HSE06 hybrid DFT predicts that LiGdHg30Se8S24 in Cm has a calculated band gap of 0.64 eV.

HSE06 hybrid DFT predicts that rhombohedral KPbBr3 in R3c has a calculated band gap of 3.27 eV.

HSE06 hybrid DFT predicts that tetragonal SrCrO4 in I4_1/a has a calculated band gap of 3.85 eV. As measured, SrCrO4 (P21/c) has an optical gap of 2.45 eV (taken as an indirect gap, at an unstated temperature, by optical absorption, on a single crystal).

DD-RSH-CAM predicts that BeCN2 in I-42d has a calculated band gap of 7.19 eV.

GW (G0W0 from HSE06) predicts that orthorhombic Br in Cmce has a calculated band gap of 3.62 eV.

HSE06 hybrid DFT predicts that BaNpO4 in Pbcm has a calculated band gap of 3.79 eV.

GW (G0W0 from r2SCAN) predicts that orthorhombic Sb2Se3 in Pnma (start: r²SCAN) has a calculated band gap of 1.47 eV. In the lab, it shows a band gap of 1.2 eV (300 K).

HSE06 hybrid DFT gives Ag2CuF6 in P21/c a calculated band gap of 0.00 eV.

HSE06 hybrid DFT predicts that tetragonal Ba2Pt2Pd2P3 in I-4m2 (in the Ca2Pt2Pd2P3 lattice) has a calculated band gap of 0.00 eV.

HSE06 hybrid DFT predicts that In2Ga2PN2Sb in C2 (1 + 1 superlattice) has a calculated band gap of 0.51 eV.

HSE06 hybrid DFT gives monoclinic Y2Si9B36C in Cm a calculated band gap of 1.86 eV.

MN12-SX gives rhombohedral KNa2YCl6 in R3 (+3% biaxial strain in (0001), no Poisson relaxation) a calculated band gap of 5.94 eV.

TPSS predicts that tetragonal Ge5C in I-4m2 has a calculated band gap of 0.00 eV.

HSE06 hybrid DFT predicts that tetragonal CsCoO2 in I-42d has a calculated band gap of 2.88 eV.

r2SCAN meta-GGA predicts that rhombohedral CsNF6 in R-3m has a calculated band gap of 2.62 eV.

r2SCAN meta-GGA predicts that triclinic Ni28Si42O in P1 (spin-unpolarized) has a calculated band gap of 0.00 eV.